First-principles data

Within WC, Mn$_2$Ge (P6$_3$/mmc) (+2.25% (0001) biaxial strain) is found to have a volume of 12.7 Å³ per atom.

Y$_3$GeSe$_2$ (P-3m1) was studied in DFT-r2SCAN, where its volume equals 24.8 Å³ per atom.

Within DFT-r2SCAN, MgC$_2$ (P4$_2$/mnm) is found to have a volume of 12.7 Å³ per atom.

Sc$_2$HfCo$_3$ (P4/mmm) was studied in DFT-r2SCAN, where its volume equals 15.6 Å³ per atom.

ScPtAu$_2$ (I4/mmm) was studied in DFT-r2SCAN, where its volume equals 17.1 Å³ per atom.

Li3CeBi2 (P-3m1) (+0.75% biaxial strain in the (10-10) plane) was studied in PET-OMat-S (machine-learned potential), where its volume equals 24.5 Å³ per atom. Experiment gives unstrained Li3CeBi2 (P-3m1) a volume of 23.63 Å³/atom (200 K, diffraction).

BiSbTe$_3$ (C2/m) was studied in PET-OMAD-S (machine-learned potential), where its volume equals 32.1 Å³ per atom.

Within PET-OMat-S (machine-learned potential), AgCo$_2$Al$_3$ (P4/mmm) is found to have a volume of 13.3 Å³ per atom.

Within LAK, AlB$_2$N$_3$ (Imm2) (+1% (010) biaxial strain) is found to have a volume of 7.5 Å³ per atom.

Within HISS+SOC, BaAu$_2$O$_4$ (I4$_1$/a) is found to have a volume of 15.1 Å³ per atom. Experimentally, it has a volume of 15.14 Å³/atom (diffraction).

SrPtP (P-6m2) was studied in AM05, where its volume equals 21.6 Å³ per atom.

SrAsF (Cmcm) was studied in DFT-r2SCAN, where its volume equals 20.8 Å³ per atom.